Simulation summary

PtSe2O5 in C2/c, #15 / r2SCAN+rVV10 / phonon contribution to the entropy (T = 50 K) 20.8 J/(mol K) / phonon contribution to the entropy (T = 100 K) 55.2 J/(mol K) / phonon contribution to the entropy (T = 200 K) 120.0 J/(mol K) / phonon contribution to the entropy (T = 298 K) 173.6 J/(mol K) / phonon contribution to the entropy (T = 600 K) 292.0 J/(mol K) / phonon contribution to the entropy (T = 1000 K) 388.0 J/(mol K)
CsC4O3N2H4I in P-1, #2 / DFT-r2SCAN / phonon contribution to the entropy (T = 50 K) 60 J/(mol K) / phonon contribution to the entropy (T = 100 K) 125 J/(mol K) / phonon contribution to the entropy (T = 200 K) 212 J/(mol K) / phonon contribution to the entropy (T = 298 K) 276 J/(mol K) / phonon contribution to the entropy (T = 600 K) 430 J/(mol K) / phonon contribution to the entropy (T = 1000 K) 576 J/(mol K)
La5Ge2C2 in Pbam, #55 / DFT-r2SCAN / phonon contribution to the entropy (T = 50 K) 51.3 J/(mol K) / phonon contribution to the entropy (T = 100 K) 136.8 J/(mol K) / phonon contribution to the entropy (T = 200 K) 256.5 J/(mol K) / phonon contribution to the entropy (T = 298 K) 335.7 J/(mol K) / phonon contribution to the entropy (T = 600 K) 483.3 J/(mol K) / phonon contribution to the entropy (T = 1000 K) 594.9 J/(mol K)
Sr4Ir6O19 in I23 / DFT-r2SCAN / phonon contribution to the entropy (T = 50 K) 55 J/(mol K) / phonon contribution to the entropy (T = 100 K) 177 J/(mol K) / phonon contribution to the entropy (T = 200 K) 418 J/(mol K) / phonon contribution to the entropy (T = 298 K) 621 J/(mol K) / phonon contribution to the entropy (T = 600 K) 1056 J/(mol K) / phonon contribution to the entropy (T = 1000 K) 1409 J/(mol K)
μ-phase Ta7Fe6 / DFT-r2SCAN / phonon contribution to the entropy (T = 50 K) 35 J/(mol K) / phonon contribution to the entropy (T = 100 K) 130 J/(mol K) / phonon contribution to the entropy (T = 200 K) 299 J/(mol K) / phonon contribution to the entropy (T = 298 K) 416 J/(mol K) / phonon contribution to the entropy (T = 600 K) 636 J/(mol K) / phonon contribution to the entropy (T = 1000 K) 800 J/(mol K)
Ca4(CN2)N2 in Pnma / DFT-r2SCAN / phonon contribution to the entropy (T = 50 K) 9.0 J/(mol K) / phonon contribution to the entropy (T = 100 K) 44.1 J/(mol K) / phonon contribution to the entropy (T = 200 K) 124.2 J/(mol K) / phonon contribution to the entropy (T = 298 K) 188.1 J/(mol K) / phonon contribution to the entropy (T = 600 K) 321.3 J/(mol K) / phonon contribution to the entropy (T = 1000 K) 428.4 J/(mol K)
thallium europium molybdenum oxide TlEuMo2O8 in P4/nnc, #126 / DFT-r2SCAN / phonon contribution to the entropy (T = 50 K) 47 J/(mol K) / phonon contribution to the entropy (T = 100 K) 114 J/(mol K) / phonon contribution to the entropy (T = 200 K) 228 J/(mol K) / phonon contribution to the entropy (T = 298 K) 313 J/(mol K) / phonon contribution to the entropy (T = 600 K) 492 J/(mol K) / phonon contribution to the entropy (T = 1000 K) 637 J/(mol K)
alpha-BeI2 in Ibam / r2SCAN+rVV10 / phonon contribution to the entropy (T = 50 K) 28.8 J/(mol K) / phonon contribution to the entropy (T = 100 K) 57.3 J/(mol K) / phonon contribution to the entropy (T = 200 K) 94.8 J/(mol K) / phonon contribution to the entropy (T = 298 K) 120.3 J/(mol K) / phonon contribution to the entropy (T = 600 K) 169.5 J/(mol K) / phonon contribution to the entropy (T = 1000 K) 207.0 J/(mol K) [observed: BeI2 (phase not stated): standard entropy 121 J/(mol K) (298 K)]
SrWF6 in P-1 / r2SCAN+U / phonon contribution to the entropy (T = 50 K) 26.4 J/(mol K) / phonon contribution to the entropy (T = 100 K) 75.2 J/(mol K) / phonon contribution to the entropy (T = 200 K) 160.0 J/(mol K) / phonon contribution to the entropy (T = 298 K) 223.2 J/(mol K) / phonon contribution to the entropy (T = 600 K) 350.4 J/(mol K) / phonon contribution to the entropy (T = 1000 K) 449.6 J/(mol K)
beta-GaN / DFT-r2SCAN / phonon contribution to the entropy (T = 50 K) 1.2 J/(mol K) / phonon contribution to the entropy (T = 100 K) 6.6 J/(mol K) / phonon contribution to the entropy (T = 200 K) 19.8 J/(mol K) / phonon contribution to the entropy (T = 298 K) 32.0 J/(mol K) / phonon contribution to the entropy (T = 600 K) 60.4 J/(mol K) / phonon contribution to the entropy (T = 1000 K) 84.2 J/(mol K) [observed: GaN (P63mc): standard entropy 36.4 J/(mol K) (at 298 K, by low-temperature heat-capacity calorimetry)]
AgHfO(PO4) in C2/c / DFT-r2SCAN / phonon contribution to the entropy (T = 50 K) 26.4 J/(mol K) / phonon contribution to the entropy (T = 100 K) 63.2 J/(mol K) / phonon contribution to the entropy (T = 200 K) 128.0 J/(mol K) / phonon contribution to the entropy (T = 298 K) 180.0 J/(mol K) / phonon contribution to the entropy (T = 600 K) 292.8 J/(mol K) / phonon contribution to the entropy (T = 1000 K) 387.2 J/(mol K)
CoSbAsO6 in P-31c, #163 / r2SCAN+U / phonon contribution to the entropy (T = 50 K) 6.3 J/(mol K) / phonon contribution to the entropy (T = 100 K) 29.7 J/(mol K) / phonon contribution to the entropy (T = 200 K) 88.2 J/(mol K) / phonon contribution to the entropy (T = 298 K) 143.1 J/(mol K) / phonon contribution to the entropy (T = 600 K) 272.7 J/(mol K) / phonon contribution to the entropy (T = 1000 K) 379.8 J/(mol K)